Simulation summary

With r²SCAN+rVV10, we obtain for orthorhombic PtSe2 (Pbca) a second-order elastic constant C44 of 0.5 GPa, a second-order elastic constant C55 of 5.1 GPa and a second-order elastic constant C66 of 65.7 GPa.
Calculations on monoclinic GeSc6Se2Te3 (C2/m) with r2SCAN meta-GGA yield a mean atoms-in-molecules (AIM) charge on Sc of 1.57 e, a mean atoms-in-molecules (AIM) charge on Ge of -2.16 e, a mean atoms-in-molecules (AIM) charge on Te of -1.36 e and a mean atoms-in-molecules (AIM) charge on Se of -1.58 e.
With r2SCAN meta-GGA, we obtain for Sr2La2CoTe2O12 (R-3) an isotropic shear modulus μ (Hill approximation) of 55.21 GPa, a polycrystalline Young's modulus (Hill) of 142.4 GPa, a C11 of 208.4 GPa, a C12 of 100.2 GPa, a C13 of 60.35 GPa and a C33 of 170.0 GPa.
With DFT-LDA, we obtain for triclinic AlSScSe3Zn (P1) (remark: doubtful) a directional harmonic mean hole mass ⟨1/mh*⟩⁻¹ of 1.952 mₑ.
Calculations on orthorhombic Cu2SnTe3 (Imm2) with GGA-PBEsol yield a lowest zone-centre optic mode frequency (negative when imaginary) of 45.42 cm⁻¹, a κl,avg (300 K) of 7.883 W/m-K and a directionally averaged lattice thermal conductivity at 300 K without isotope scattering of 8.060 W/m-K. Measurements on Cu2SnTe3 (phase not stated) find a thermal conductivity of 0.144 W/(cm K) (300 K, with excess Sn).
With r2SCAN meta-GGA, we obtain for Cu15Zn4Si (P4/mmm) a mean atoms-in-molecules (AIM) charge on Cu of -0.06 e, a mean atoms-in-molecules (AIM) charge on Zn of 0.23 e and a mean atoms-in-molecules (AIM) charge on Si of 0.04 e.
With r²SCAN+U+rVV10, we obtain for KNaFeBr4 (P21) a nearest-neighbour Fe–Br distance of 2.44 Å, a nearest-neighbour Na–Br distance of 3.02 Å and a nearest-neighbour K–Br distance of 3.24 Å.
Calculations on orthorhombic B3CHf2 (Imm2) with HSE06 hybrid DFT yield a computed E_gap of 0.00 eV.
Calculations on rhombohedral CRhTi2 (R-3m) with r2SCAN meta-GGA yield a lightness (L*) of 77, a color coordinate a* of -1, a CIELAB b* (+ yellow, − blue) of 1 and a C* value in CIELAB color space of 1.
With MACE-MPA-0 (machine-learned potential), we obtain for orthorhombic OSn (P212121) a V/N of 21.3 Å^3/atom. In experiments on OSn (P4/nmm), the volume is 18.13 Å³/atom (296 K, diffraction).
Calculations on aluminum lanthanum yttrium oxynitride glass (Al0.86La0.08Y0.06O0.913N0.391) with r²SCAN+rVV10 (remark: a learned potential made the glass) yield a vibrational specific heat (harmonic, T = 500 K) of 0.809 J g⁻¹ K⁻¹ and a vibrational specific heat (harmonic, T = 600 K) of 0.849 J g⁻¹ K⁻¹.
With r²SCAN+U, we obtain for monoclinic Mg2NiO8Ta2(100) surface (C2/c) (terminated by a half-occupied layer of Ni over O, from the bulk band edges) a surface electron affinity of 2.32 eV.
With r²SCAN+SOC, we obtain for hexagonal SSeTlY (P63mc) a spin-orbit-induced spin splitting in the valence band of 0.00 meV, a linear-in-k valence-band spin-splitting parameter of 0.08 eV Å and a conduction band spin-splitting energy of 0.00 meV.
With r2SCAN meta-GGA, we obtain for orthorhombic Rh2Si (Pnma) a ΔEf of -0.75 eV/atom.
With EAM (force field), we obtain for tetragonal Ni3Zr5 (P4/mmm) an isotropic shear modulus μ (Hill approximation) of 46.19 GPa, a polycrystalline Young's modulus (Hill) of 122.6 GPa, a C11 of 152.5 GPa, a C12 of 91.45 GPa, a C13 of 105.3 GPa and a C33 of 158.9 GPa.
Calculations on orthorhombic NbRh4Ti3 (Pmma) with r2SCAN meta-GGA yield a nearest-neighbour Ti–Rh distance of 2.65 Å and a nearest-neighbour Nb–Rh distance of 2.70 Å.
With r2SCAN meta-GGA, we obtain for CoPd5Cu2 (I4/mmm) a nearest-neighbour Co–Pd distance of 2.67 Å, a nearest-neighbour Pd–Cu distance of 2.67 Å and a shortest Pd–Pd bond length of 2.67 Å.
With r2SCAN meta-GGA, we obtain for ScPdAuSn (F-43m) a crystallographic density Dx of 10.52 g/cc, a mean NN distance of 2.882 Å, a length of lattice vector a of 6.656 Å and a ⟨d⟩ from the Au site to its 8 NNs of 2.882 Å.
Calculations on tetragonal FeMgO10Si4 (P4/ncc) with r²SCAN+U yield a nearest-neighbour Si–O distance of 1.60 Å, a nearest-neighbour Fe–O distance of 2.04 Å and a nearest-neighbour Mg–O distance of 2.10 Å.
With r2SCAN meta-GGA, we obtain for hexagonal LaNi6Si4(10-10) surface (P-6m2) (without spin polarization) a surface energy γ of 1.75 J/m2.
Calculations on tetragonal GeNi2Rh (P4/mmm) with r²SCAN+SOC yield a Ni orbital moment for magnetization along the c axis of 0.027 μ_B, a Rh orbital moment for magnetization along the c axis of 0.006 μ_B, a mL(Ni) with spins along the a direction of 0.023 μ_B and a mL(Rh) with spins along the a direction of 0.005 μ_B.
With r2SCAN meta-GGA, we obtain for orthorhombic MoSi8TiW2 (Pmmm) a V/N of 13.5 Å^3/atom.
With r2SCAN meta-GGA, we obtain for triclinic Cs2O13P4Ru (P-1) a largest sphere-integrated spin magnetic moment of 1.12 μ_B.
With r²SCAN+rVV10, we obtain for tetragonal Bi4I2Ru (I4/m) a K0 of 18 GPa.
Calculations on Hg3TeSe2 (Cc) with HSE06+SOC yield an intrinsic Seebeck coefficient at 300 K of -68 μV K⁻¹, an intrinsic Seebeck coefficient at 600 K of -60 μV K⁻¹ and an intrinsic Seebeck coefficient at 900 K of -54 μV K⁻¹.
With r2SCAN meta-GGA, we obtain for tetragonal Al2LaPd2 (I4/mmm) a mean atoms-in-molecules (AIM) charge on La of 1.59 e, a mean atoms-in-molecules (AIM) charge on Pd of -2.29 e and a mean atoms-in-molecules (AIM) charge on Al of 1.49 e.
With HSE06 hybrid DFT, we obtain for monoclinic LiSSbSe (Cc) a computed lowest direct bandgap of 0.32 eV, a computed band gap with SOC of 0.17 eV and a computed direct gap Eg,dir with spin-orbit coupling included of 0.17 eV.
Calculations on Mo12P7 (P-6) with r2SCAN meta-GGA yield an interband ε2 at 3 eV of 19 and an interband ε2 at 5 eV of 12.
Calculations on the (130) surface of Y3GaS (Cmcm) (ending in YGa over 2 Y) with r²SCAN+rVV10 yield an outward shift δz of outer Y atoms with respect to mid-slab of -0.26 Å and an outward shift δz of outer Ga atoms with respect to mid-slab of -0.22 Å.
With r2SCAN meta-GGA, we obtain for B2 YRh (Pm-3m) a crystallographic density Dx of 7.98 g/cc, a decomposition energy (negative if stable) of -82 meV/atom and a DOS at EF of 0.44 per eV per atom.
With PBEsol+SOC, we obtain for orthorhombic Ag3Sn (Imm2) a phonon energy at 50% accumulation of the 77 K electrical resistivity of 8.5 meV.
With r²SCAN+rVV10, we obtain for C8H5Cl2NO (P21/c) an average QTAIM atomic volume of C of 9.6 Å3, an average QTAIM atomic volume of H of 5.9 Å3, an average QTAIM atomic volume of O of 17.8 Å3, an average QTAIM atomic volume of N of 14.7 Å3 and an average QTAIM atomic volume of Cl of 29.7 Å3.